Simulation summary

| crystal | space group | lab value | method | result |
|---|---|---|---|---|
| phenacite-type Li₂MoO₄ | - | - | HSE06 | calculated Eg (direct) 6.17 eV |
| cubic CsAlO₂ | Fd3̄m, No. 227 | - | HSE06 | calculated Eg (direct) 6.15 eV; calculated SOC-corrected band gap 6.15 eV |
| CaCo4O8 | C2/m | - | r2SCAN+U | calculated Eg (direct) 1.48 eV |
| monoclinic CaHClF₂ | P2₁/m, No. 11 | - | HSE06 | calculated Eg (direct) 7.25 eV; calculated SOC-corrected band gap 7.21 eV |
| vigezzite (CaNb₂O₆) | - | - | HSE06 | calculated Eg (direct) 4.66 eV; calculated SOC-corrected band gap 4.65 eV |
| tetragonal BaMg₂N₂ | I4/mmm, No. 139 | - | HSE06 | calculated Eg (direct) 2.82 eV; calculated SOC-corrected band gap 2.43 eV |
| EuZn2P2 | P-3m1 | - | HSE06 | calculated Eg (direct) 1.27 eV |
| RaYbF5 | C2/c | - | HSE06 | calculated Eg (direct) 6.46 eV |
| orthorhombic LaGaO3 | Pnma | band gap 4.4 eV (orthorhombic perovskite) | HSE06 | calculated Eg (direct) 5.51 eV; calculated SOC-corrected band gap 5.42 eV |
| Cd3ZnO4 | Pmn21 | Cd3ZnO4 (alloy, Fm-3m): optical gap 2.8 eV | HSE06 | calculated Eg (direct) 1.31 eV; crystal density 6.42 g cm⁻³; formation energy ΔEcp relative to the most competing phases 18 meV/atom |
| BaZr(BO3)2 | P21/m | - | HSE06 | calculated Eg (direct) 5.10 eV |
| orthorhombic YWB₄ | Pbam, No. 55 | - | r2SCAN | calculated Eg (direct) 0.44 eV |
| orthorhombic GdAuO₃ | Pbcm, No. 57 | - | HSE06 | calculated Eg (direct) 3.67 eV; calculated SOC-corrected band gap 3.63 eV |
| tetragonal Rb₂FeIF₆ | I4/mmm, No. 139 | - | HSE06 | calculated Eg (direct) 3.27 eV; calculated SOC-corrected band gap 3.14 eV |
| triclinic IBr₃Cl | P1, No. 1 | - | r2SCAN+rVV10 | calculated Eg (direct) 1.42 eV; calculated SOC-corrected band gap 1.15 eV |
| melilite-type Ba₂MnSi₂O₇ | - | - | r2SCAN+U | calculated Eg (direct) 3.50 eV |